DFT results

Ba$_2$Rh$_2$Ge (space group C2/c)
functional: r²SCAN
E_above_hull: 53 meV atom⁻¹
E$_{coh}$: 4.26 eV per atom
density of states at the Fermi level: 0.68 per eV per atom
unrenormalised electronic heat capacity coefficient: 8.05 mJ/(mol K²)
volumetric mass density: 7.32 g/cm^3

AuSn$_2$ with 4 of 8 Au atoms replaced by Pt and 6 of 16 Sn atoms by Al
functional: r²SCAN
remark: it fails the test of stability
relative formation volume: 4.31 %
formation enthalpy ΔH$_f$: -0.3439 eV/atom
energy relative to competing phases: 0.1931 eV/atom

D019 Ni$_3$Sn
functional: PBEsol+DMFT
γ: 6.880 mJ/(mol K²)
measured: Sommerfeld coefficient 9 mJ/(mol K²) (from the heat capacity, on a polycrystal)

PrAu2Al2 (space group P4/nmm)
functional: r²SCAN
remark: 4f levels left out
E_above_hull: 0.0 meV atom⁻¹
density of states at the Fermi level: 0.47 per eV per atom
unrenormalised electronic heat capacity coefficient: 5.50 mJ/(mol K²)
volumetric mass density: 9.60 g/cm^3
ΔE$_f$ with SOC: -0.823 eV per atom

BaZn$_2$Sn$_2$ (space group I4/mmm)
functional: r²SCAN
E_above_hull: 19 meV atom⁻¹
E$_{coh}$: 2.75 eV per atom
density of states at the Fermi level: 0.23 per eV per atom
unrenormalised electronic heat capacity coefficient: 2.70 mJ/(mol K²)
volumetric mass density: 6.46 g/cm^3
ΔE$_f$ with SOC: -0.450 eV per atom
measured: BaZn2Sn2 (CaBe2Ge2 type, P4/nmm): density 6.63 g/cm³ (measured density)

Zr6FeRu5 (space group Immm)
functional: r²SCAN
E_above_hull: 25 meV atom⁻¹
E$_{coh}$: 6.46 eV per atom
density of states at the Fermi level: 0.31 per eV per atom
unrenormalised electronic heat capacity coefficient: 8.8 mJ/(mol K²)
volumetric mass density: 8.94 g/cm^3

Ca$_2$Ag$_2$Zn$_{15}$ (space group R$\bar{3}$m)
functional: r²SCAN
E_above_hull: 8 meV atom⁻¹
E$_{coh}$: 1.89 eV per atom
density of states at the Fermi level: 0.30 per eV per atom
unrenormalised electronic heat capacity coefficient: 13.7 mJ/(mol K²)
volumetric mass density: 6.92 g/cm^3

K$_3$NpZr$_2$Te$_6$ (space group P$\bar{1}$)
functional: r2SCAN+rVV10
E$_{coh}$: 4.13 eV per atom
density of states at the Fermi level: 0.30 per eV per atom
unrenormalised electronic heat capacity coefficient: 8.4 mJ/(mol K²)
volumetric mass density: 5.46 g/cm^3
ΔE$_f$ with SOC: -1.219 eV per atom

W$_7$Mo (space group Im$\bar{3}$m)
functional: r²SCAN
mass-specific heat capacity at 300 K: 0.139 J/(g K)
electronic contribution to the heat capacity: 3.2 J/(mol K)

Rb$_2$MnS$_2$ (space group Ibam)
functional: r2SCAN+rVV10
constant-volume heat capacity (Cv, 50 K): 52.0 J/(mol K)
constant-volume heat capacity (Cv, 100 K): 87.5 J/(mol K)
constant-volume heat capacity (Cv, 200 K): 111.5 J/(mol K)
constant-volume heat capacity (Cv, 298 K): 118.5 J/(mol K)
constant-volume heat capacity (Cv, 600 K): 123.0 J/(mol K)
constant-volume heat capacity (Cv, 1000 K): 124.0 J/(mol K)

ScRuSi (space group P-62m)
functional: r2SCAN with the coupling to phonons
r2SCAN electronic specific heat coefficient γ, including any spin-orbit correction: 1.83 mJ/(mol K²)
measured: ScRuSi (Pnma): Sommerfeld coefficient 12.09 mJ/(mol K²) (from 1.8 to 6 K, from the heat capacity, on a polycrystal)

SrCa$_2$Ir (space group Cmcm)
functional: r²SCAN
E_above_hull: 26 meV atom⁻¹
E$_{coh}$: 3.54 eV per atom
density of states at the Fermi level: 0.55 per eV per atom
unrenormalised electronic heat capacity coefficient: 5.20 mJ/(mol K²)
volumetric mass density: 4.80 g/cm^3
ΔE$_f$ with SOC: -0.242 eV per atom